| Crystal | Symmetry | System | Method | Remark | Result | expt. |
|---|---|---|---|---|---|---|
| Zr$_4$N$_3$ | I4/mmm, No. 139 | neutral N self-interstitial, 35-atom cell | LDA | - | near-Fermi-level density of states (DOS, window half-width ≈ 0.4 eV) 0.417 states/eV per atom | - |
| AlCr$_4$W | F$\bar{4}$3m, No. 216 | - | AM05 | - | near-Fermi-level density of states (DOS, window half-width ≈ 0.4 eV) 0.703 states/eV per atom | - |
| CrMo$_7$ | R$\bar{3}$m, No. 166 | neutral Mo monovacancy (site 1 of 3), 32-atom cell | LDA | - | near-Fermi-level density of states (DOS, window half-width ≈ 0.4 eV) 0.742 states/eV per atom | - |
| GaRhLi$_2$ | F$\bar{4}$3m, No. 216 | neutral Li monovacancy (next to 4 Ga and 4 Li), 32-atom cell | rSCAN | - | near-Fermi-level density of states (DOS, window half-width ≈ 0.4 eV) 0.317 states/eV per atom | - |
| ZrNiAuSi2 | I-4m2 | - | LDA | - | near-Fermi-level density of states (DOS, window half-width ≈ 0.4 eV) 0.388 states/eV per atom | - |
| Mn$_2$CP$_2$O$_2$ | C2/m, No. 12 | - | LDA | - | near-Fermi-level density of states (DOS, window half-width ≈ 0.4 eV) 0.449 states/eV per atom; max. atomic spin moment m$_s$ 3.115 μB | - |
| Y2TiPd9 | P4/mmm | neutral Pd vacancy (site 4 of 4), 24-atom cell | PBEsol | - | near-Fermi-level density of states (DOS, window half-width ≈ 0.4 eV) 0.412 states/eV per atom | - |
| Y6Zn3HgIn2 | I4mm | - | LDA | - | near-Fermi-level density of states (DOS, window half-width ≈ 0.4 eV) 0.785 states/eV per atom | - |
| NiSrGe$_2$ | R$\bar{3}$m, No. 166 | neutral Sr monovacancy, 32-atom cell | r2SCAN+rVV10 | - | near-Fermi-level density of states (DOS, window half-width ≈ 0.4 eV) 0.388 states/eV per atom | - |
| Au3In2Sb | C2/m | neutral Sb-on-Au antisite (site 2 of 2), 36-atom cell | PBEsol | - | near-Fermi-level density of states (DOS, window half-width ≈ 0.4 eV) 0.372 states/eV per atom | - |
| Sn$_2$AuBaGe | I4mm, No. 107 | - | PBEsol | - | near-Fermi-level density of states (DOS, window half-width ≈ 0.4 eV) 0.278 states/eV per atom; ω$_{max}$(Γ) of the simulation cell 196.1 cm⁻¹; enthalpy of mixing ΔH$_{mix}$ from the I4mm end members BaAuSn$_3$ and BaAuGe$_3$ 5.522 meV per atom | - |
| Zr2SeS | P-3m1 | - | r²SCAN | - | near-Fermi-level density of states (DOS, window half-width ≈ 0.4 eV) 0.395 states/eV per atom | - |
| La6BiO12 | R-3 | F substituting for O (next to 1 Bi), 1 in 24 | HSE06 | - | near-Fermi-level density of states (DOS, window half-width ≈ 0.4 eV) 0.607 states/eV per atom | - |
| YPt2Al3 | P6/mmm | Cd substituting for Al, 1 in 18 | r2SCAN+SOC | - | near-Fermi-level density of states (DOS, window half-width ≈ 0.4 eV) 0.373 states/eV per atom | - |
| Sn$_2$In$_6$Ag$_3$Au$_5$ | Pmm2, No. 25 | neutral Sn antisite on the In site (site 1 of 4), 32-atom cell | LDA | - | near-Fermi-level density of states (DOS, window half-width ≈ 0.4 eV) 0.321 states/eV per atom | - |
| filled skutterudite Pt$_4$SrGe$_{12}$ | - | Si dopant on a Ge site, 8.33% Si | PBEsol | - | near-Fermi-level density of states (DOS, window half-width ≈ 0.4 eV) 0.454 states/eV per atom | - |
| Hf7ZrN6 | Pm | - | r2SCAN-L | - | near-Fermi-level density of states (DOS, window half-width ≈ 0.4 eV) 0.349 states/eV per atom | - |
| KAu2AsO4 | I-42m | - | optB86b-vdW | - | near-Fermi-level density of states (DOS, window half-width ≈ 0.4 eV) 0.233 states/eV per atom | - |
| Sb8Se3 | C2/m | Te substituting for Se (3-fold site), 1 in 9 | MS-PBEl | - | near-Fermi-level density of states (DOS, window half-width ≈ 0.4 eV) 0.176 states/eV per atom | - |
| Au$_5$Fe$_3$ | P2/m, No. 10 | - | r²SCAN | not the ground state | near-Fermi-level density of states (DOS, window half-width ≈ 0.4 eV) 0.655 states/eV per atom; max. atomic spin moment m$_s$ 3.325 μB | - |
| RuCo7Ni4 | P3m1 | Pd substituting for Ni (site 4 of 4), 8.33% Pd | PBEsol | - | near-Fermi-level density of states (DOS, window half-width ≈ 0.4 eV) 1.110 states/eV per atom; spin polarization ratio near the Fermi energy -47.12 %; net μ$_{spin}$ per cell 39.63 μB; max. atomic spin moment m$_s$ 1.686 μB | - |
| Si$_7$C$_5$Ge$_2$ | Imm2, No. 44 | - | SCAN+rVV10 | - | near-Fermi-level density of states (DOS, window half-width ≈ 0.4 eV) 0.105 states/eV per atom | - |
| Nb$_2$Ta$_4$C$_3$ | P31m, No. 157 | neutral N interstitial defect, 27-atom cell | r²SCAN | - | near-Fermi-level density of states (DOS, window half-width ≈ 0.4 eV) 0.324 states/eV per atom | - |
| D022 Pd$_3$V | I4/mmm, No. 139 | - | BEEF-vdW | - | near-Fermi-level density of states (DOS, window half-width ≈ 0.4 eV) 0.930 states/eV per atom; spin polarization ratio near the Fermi energy 30.43 %; max. atomic spin moment m$_s$ 0.692 μB | - |
| In$_4$AuIrSr$_2$ | Pm, No. 6 | - | HSE06 | - | near-Fermi-level density of states (DOS, window half-width ≈ 0.4 eV) 0.386 states/eV per atom | - |
| vanadium | Im$\bar{3}$m, No. 229 | - | rev-vdW-DF2 | - | near-Fermi-level density of states (DOS, window half-width ≈ 0.4 eV) 1.679 states/eV per atom; Drude plasma energy ħω_p averaged over directions 8.307 eV; (ρλ)_avg over directions 3.392 10⁻¹⁶ Ω m² | plasma energy = 5.16 eV (Drude fit by eye to infrared optical constants) |
| B2 AlIr | Pm$\bar{3}$m, No. 221 | Pd dopant on an Ir site, 1 in 16 | optB88-vdW | - | near-Fermi-level density of states (DOS, window half-width ≈ 0.4 eV) 0.361 states/eV per atom | - |
| MgPt4Zn3 | I4/mmm | - | HSE06 | - | near-Fermi-level density of states (DOS, window half-width ≈ 0.4 eV) 0.187 states/eV per atom | - |
| Sn$_8$AuAg | C222, No. 21 | - | HSE12s | - | near-Fermi-level density of states (DOS, window half-width ≈ 0.4 eV) 0.394 states/eV per atom | - |
| Pd$_2$HfMg | Fm$\bar{3}$m, No. 225 | Zr dopant on a Hf site, 1 in 8 | HSE06 | - | near-Fermi-level density of states (DOS, window half-width ≈ 0.4 eV) 0.500 states/eV per atom | - |
| ordered TaMo$_{0.5}$W$_{0.5}$SiC$_3$ | Cm, No. 8 | +2.4% biaxial strain in the (001) plane, other dimensions held | PBEsol | - | near-Fermi-level density of states (DOS, window half-width ≈ 0.4 eV) 0.428 states/eV per atom; E(ε) − E(0) 22.06 meV per atom; mean biaxial stress (tension positive) 11.47 GPa | - |
| CuAuS2F2 | P2/m | 1 + 1 superlattice | r2SCAN+D3(BJ) | - | near-Fermi-level density of states (DOS, window half-width ≈ 0.4 eV) 0.504 states/eV per atom | - |